First-principles data

crystal & symmetry & system & observed & theory & remark & result \\
\hline
Li3Nb2S4Cl & R-3m & - & - & r²SCAN & - & magnetic moment 0.00 μB/atom \\
Zn3HgSe4 & P-43m & - & - & PET-OMAD-S (machine-learned potential) & - & volume per atom 23.8 Å³ per atom \\
rubidium tetrathiotungstate & #62 & - & - & r2SCAN, of the electrons alone, at long wavelengths & - & birefringence δ 0.057; RI 1.981 \\
Bi2Te2Se & R-3m & sheet, 3 layers & - & PBE+D3(BJ) & - & cleavage energy 0.44 J/m2 \\
InSc2N3 & P3m1 & - & - & PET-OMAD-S (machine-learned potential) & - & bulk modulus 139 GPa \\
fluorite cadmium(II) fluoride & #225 & under an applied pressure of 5 GPa & CdF2 (Fm-3m) at ambient pressure: band gap = 8.0 eV (approximate value) & HSE06@PBE & - & calculated E_g 5.25 eV \\
Sc3CBi & #221 & - & - & PBE & - & mass per unit volume 6.17 g cm⁻³; decomposition energy (negative if stable) -107 meV atom⁻¹; cohesive energy 5.22 eV atom⁻¹; density of states at the Fermi level 0.69 per eV per atom \\
LuAgSe2 & #141 & - & LuAgSe2 (orthorhombic, AgErSe2 type, P212121): density = 7.64 g/cm³ (X-ray density) & r2SCAN+rVV10 & - & mass per unit volume 7.92 g cm⁻³; cohesive energy 4.61 eV atom⁻¹ \\
Ba3Al3Si2GeH3 & #146 & - & - & PBE & - & enthalpy of mixing ΔH_mix from the P3m1 end members BaAlGeH and BaAlSiH 0.008 meV atom⁻¹ \\
Tl3Ag5Te4 & #6 & - & - & PBE & - & mass per unit volume 7.76 g cm⁻³; decomposition energy (negative if stable) 26 meV atom⁻¹; cohesive energy 2.51 eV atom⁻¹ \\
GaAl5AsP5 & #25 & - & - & PBE & - & formation energy -0.57 eV atom⁻¹ \\
trilithium hexafluoroaluminate & #146 & - & - & PBE & - & shear modulus G 27 GPa; elastic modulus 71 GPa \\
TiSi2-type RuAl2 & - & - & band gap = 0.3 eV (polycrystal, 95% dense, Arrhenius fit of resistivity above 500 K) & WC & doubtful: the gap is so narrow that the bands may be crossed or inverted & calculated E_g 0.09 eV \\
ordered RaZr0.5Ti0.5O3 & #25 & - & - & r2SCANh & - & calculated minimum direct energy gap 4.00 eV; mass per unit volume 7.91 g cm⁻³; decomposition energy (negative if stable) 10 meV atom⁻¹ \\
CeCo4B4 & #137 & - & - & r²SCAN & - & magnetic moment 0.00 μB/atom \\
SrAu & #221 & - & - & r²SCAN & - & mass per unit volume 8.56 g cm⁻³; decomposition energy (negative if stable) 59 meV atom⁻¹; cohesive energy 3.37 eV atom⁻¹; density of states at the Fermi level 0.68 per eV per atom \\